Computed values

According to r2SCAN with HSE06 band edges, Li on Zr's site in ZrO2 [P42/nmc] (in the growth that favours it most) has a formation energy ΔEf with the Fermi level at the center of the bandgap of 0.63 eV.

At the r2SCAN level, the V-Mo-Ru compound V3MoRu2 [P4/mmm] shows a (ρλ)_max (worst transport axis) of 15.9 ×10⁻¹⁶ Ω m² and a spin polarization P of the electric current of 1 %.

At the r2SCAN level, the (100) surface plane of LiInS2 (lithium indium sulfide) [Pna2_1] shows a surface energy γ of 0.57 J m⁻².

At the r2SCAN level, SrCaPdO3 [C2/m] shows a mean Bader atomic volume of strontium of 16.0 Å3, a mean Bader atomic volume of calcium of 11.9 Å3, a mean Bader atomic volume of palladium of 15.9 Å3 and a mean Bader atomic volume of oxygen of 13.6 Å3.

At the PBEsol level, neutral boron on the nickel site (B_Ni) (12-fold site) in Ni6BSi2 [P31m] (27-atom cell) shows an electronic density of states near the Fermi level (within about 0.4 eV) of 0.321 states/eV per atom.

According to r2SCAN, Ba2Bi2O5 (barium bismuth oxide) [P4/mmm] has a D_calc of 7.894 g/cm³, an average nearest-neighbor distance ⟨dNN⟩ of 2.378 angstrom, a length of lattice vector a of 4.555 angstrom, a lattice parameter c of 7.831 angstrom and a mean distance between the bismuth site and the 5 closest atoms of 2.241 angstrom.

According to GAM, Al6N2P3As [P3m1] has a volume of 17.4 Å^3/atom.

At the r2SCAN level, Pt3AgB (platinum silver boride) [R-3m] shows a bare intraband plasma frequency ħω_p of 5.23 eV, a minimum Drude plasma frequency over polarization directions of 5.17 eV, a lowest-energy plasmon of 21.91 eV, a −Re(ε)/Im(ε) at a wavelength of 633 nm of 0.48, a fraction of incident sunlight absorbed by an opaque specimen of 37 % and a light transmittance τv of a 10 nm layer of 31 %.

According to r2SCAN+U, the (011) surface plane of Co2(SeO3)F2 [Pnma] (O-terminated, with Se beneath) has a theoretical forbidden gap width at the crystal surface of 3.71 eV.

According to HSE06, CaCu2F8 (calcium copper fluoride) [I422] has a theoretical band-gap energy of 3.85 eV.

According to r2SCAN shifted to the HSE06 gap, La2MgPdO6 [R-3] has a long-wavelength refractive index of 2.27, a high-frequency dielectric constant ε∞ of 5.14, a 589 nm refractive index of 2.35, a long-wavelength refractive-index anisotropy of 0.060, a birefringence Δn at 589 nm of 0.065 and an Abbe number Vd of 19.

According to PET-OMat-S (machine-learned potential), the Co-Cu-Al compound Co2Cu4Al [C2/m] (-1% biaxial strain in the (001) plane) has a ΔE vs. the undeformed cell of 1.791 meV/atom and a mean biaxial stress (tension positive) of -2.408 GPa.

In experiments on Sr2CoO3Cl (P4/nmm), the volume is 15.22 Å³/atom (diffraction). According to HSE06, Sr2CoO3Cl [P4/nmm] (no spin) has a volume of 15.3 Å^3/atom.

According to the study of adsorption in HSE06+D4 (starting from r2SCAN+rVV10's structures), the (0001) surface plane of hexagonal Laves phase PrOs2 has an E_ads(N) from HSE06+D4 of -1.46 eV.

At the r2SCAN+rVV10 level, Pnma PtSi(100) on Pnma TiB(001) shows a work of separation of 3.79 J m⁻², a smallest cross-interface atomic separation of 1.94 angstrom and a work function difference (film minus the substrate) of 1.20 eV.

According to r2SCAN, CoRuF6 [P312] has a volume of 11.8 Å^3/atom.

At the r2SCAN+rVV10 level, Na2LiSb (sodium lithium antimonide) [P6_3/mmc] shows an EFG Vzz (Na) of -0.35 ×10²¹ V/m², a sodium electric field gradient (EFG) asymmetry parameter of 0.00, a size of the Na NMR quadrupolar coupling CQ of 0.893 MHz, a highest-frequency Na NQR line of 0.446 MHz, an EFG Vzz (Li) of 0.24 ×10²¹ V/m² and a lithium electric field gradient (EFG) asymmetry parameter of 0.00.

According to HSE06, BaPdPb3 [I4mm] has a C44 of 15.84 GPa, an isotropic Poisson ratio (VRH) of 0.367, a longitudinal sound speed in the polycrystalline material of 2.672 km/s, a shear sound speed (polycrystalline) of 1.226 km/s and a ΘD (elastic) of 132.4 K.

According to TASK, CaMgP (calcium magnesium phosphide) [I4/mmm] has a theoretical lowest direct band-gap energy E_dir of 0.690 eV.

At the r2SCAN+U level, CeTi2O5 (cerium titanium oxide) [P-1] shows a mh at 9° to [001] of 8.0 m_0 and a hole effective mass at 9° from the normal to the bc plane of 20 m_0.

At the r2SCAN level, SrRuO3 [C2/m] shows a me* of 3.30 m_0.

At the r2SCAN+rVV10 level, Hf28.8Sr11.2O42.6N17.4 glass (remark: a learned potential made the glass; this method failed its lab check; its conductivities tend to be low) shows a 600 K thermal conductivity by the Allen-Feldman (AF) method of 0.797 W/m-K.

At the HSE06 level, a vacant tellurium site (Va_Te) in Rb2Te3 (rubidium telluride) [Pnma] (site 4c at 0.24 0.25 0.78) shows a transition level (0/2−) above Ev of 1.10 eV and a transition level (0/2−) below Ec of 0.29 eV.

In experiments on Ga2Se3 (Cc), the band gap is 1.98 eV (β, 300 K, electrical). According to PBEsol with ACBN0's U's, monoclinic Ga2Se3 (on the r2SCAN structure) has a theoretical band-gap energy of 1.89 eV.